Computed values

Q: What does r²SCAN give for Ir2NiSi(101) [I4/mcm]?
A: The electron work function is 5.11 eV.

Task: estimate the r²SCAN+rVV10 result for CuSe [P-3m1].
Answer: E_f -0.12 eV per atom
As measured, CuSe (P63/mmc) has a formation enthalpy of -39.6 kJ/mol (at 298 K, by calorimetry).

Task: estimate the r²SCAN result for Co28Fe54Hf18 metallic glass (remark: a learned potential made the glass).
Answer: harmonic heat capacity at 100 K 0.188 J/(g K), harmonic heat capacity at 150 K 0.244 J/(g K), harmonic heat capacity at 200 K 0.272 J/(g K), harmonic heat capacity at 250 K 0.287 J/(g K), harmonic heat capacity at room temperature 0.295 J/(g K) and harmonic heat capacity at 400 K 0.304 J/(g K)

Task: estimate the r²SCAN result for Ba5CmO6 [C2/m].
Answer: closest curium–oxygen separation 2.43 Å and nearest-neighbour Ba–O distance 2.69 Å

Task: estimate the r²SCAN+rVV10 result for BP4S3Br3 [P21/m].
Answer: nearest-neighbour B–P distance 1.99 Å, nearest-neighbour B–Br distance 2.00 Å and nearest-neighbour P–S distance 2.08 Å

Task: estimate the r²SCAN result for Cu3Mo2O9(121) [P-1] (terminated by a half-occupied layer of O over Cu).
Answer: local magnetic moment of the topmost Cu atoms 0.57 Bohr magnetons

Task: estimate the PBEsol result for ZrAu2Al2(100) [P4/nmm] (8.1 Å film).
Answer: density of states N(E) averaged over approximately E_F ± 0.2 eV 0.595 states/eV per atom

Task: estimate the r²SCAN result for KOsF6 [R-3].
Answer: Bader partial charge averaged over K sites 0.93 e, Bader partial charge averaged over Os sites 2.76 e and Bader partial charge averaged over F sites -0.62 e

Q: What does r²SCAN+rVV10 give for Rb3AlAs2 [Ibam]?
A: The effective mass of electrons is 0.19 m₀.

Q: What does r²SCAN give for MgSnP2O7 [P-1]?
A: The bulk modulus is 50.8 GPa.

Q: What does r²SCAN+rVV10 give for Tl2TcCl6 [P-3m1]?
A: The calculated band gap is 1.82 eV.

Task: estimate the r²SCAN result for SrZn5 [Pnma].
Answer: partial DOS of Sr 4d states at E_F per eV and Sr atom 0.76 and partial DOS of Zn 3d states at E_F per eV and Zn atom 0.007

Task: estimate the r²SCAN0 result for chalcopyrite silver aluminum selenide (-0.8% uniaxial strain along [110]).
Answer: calculated lowest direct band-gap energy E_dir 3.290 eV and median photon energy of the optical transitions 7.595 eV
Experimentally, unstrained AgAlSe2 (I-42d) has a band gap of 2.7 eV (powder, diffuse reflectance).

Task: estimate the r²SCAN+U result for FeNbO3F [P21/m] (at 300 K).
Answer: median mean free path of heat carriers 11 nm, κ-weighted median phonon speed 3.1 km s⁻¹ and thermal-conductivity-weighted median phonon lifetime 2.9 ps

Task: estimate the HSE06 result for lutetium monogermanide [Cmcm].
Answer: calculated band gap 0.00 eV

Q: What does rev-vdW-DF2 give for Y substituting for Bi in rhombohedral Bi2Se3 [R-3m] (1 in 14) (remark: doubtful: it includes the strain energy of another functional's geometry)?
A: The energy of substitution is -3.85 eV.

Task: estimate the PBEsol result for In4Al2NSb5 [Pm].
Answer: E_f 0.05 eV per atom

Task: estimate the r²SCAN result for spinel zinc thioaluminate.
Answer: dominant Raman mode frequency 132 cm^-1, percent of the area under the Raman spectrum due to the strongest band 57, Raman scattering efficiency S of the strongest mode 42 ×10⁻⁹ per cm per sr, combined scattering efficiency of all Raman-active modes 74 ×10⁻⁹ per cm per sr and directionally averaged high-frequency permittivity 5.80

Q: What does r²SCAN give for yttrium oxytelluride [Fddd]?
A: The conduction-band density-of-states effective mass is 0.82 m₀, the effective DOS N_c (T = 300 K) is 1.9e+19 cm⁻³, the ΔE to next CB is 0.78 eV, the hole mass is 0.73 m₀, the m*_DOS,h is 0.87 m₀ and the N_v at room temperature is 2e+19 cm⁻³.

Task: estimate the r²SCANh result for gadolinium iron borate [R32].
Answer: calculated band gap 3.25 eV

Task: estimate the r²SCAN+rVV10 shifted to the HSE06 gap result for anorpiment (As2S3) [P-1].
Answer: n_∞ 2.57, ε_∞ 6.60, n at 589 nm 2.76, zero-frequency electronic birefringence Δn(0) 0.188, birefringence (λ = 589 nm) 0.230 and Abbe number (ν_d) 10
As measured, As2S3 (P21/c) has an electronic permittivity of 7.5. As measured, As2S3 (amorphous, glass) has a refractive index of 2.3815 (at 10000 nm). As measured, As2S3 (orpiment, P21/c) has a size of the birefringence of 0.62 (at 589 nm).

Q: What does r²SCAN+U shifted to the HSE06 gap give for Sr3CoO5 [I4/mcm]?
A: The n_∞ is 2.12, the ε_∞ is 4.50, the n at 589 nm is 2.87, the zero-frequency electronic birefringence Δn(0) is 0.127, the birefringence (λ = 589 nm) is 0.977 and the direct optical absorption onset E_onset at 1 μm⁻¹ is 2.09 eV.

Task: estimate the rVV10 result for Zr3Se4TeS [Cm] (remark: without LO-TO splitting).
Answer: highest phonon wavenumber at q = 0 (without LO–TO splitting) 279 cm^-1

Task: estimate the r²SCAN+rVV10 result for Ga2MoO6 [P42/mnm].
Answer: calculated band gap 1.00 eV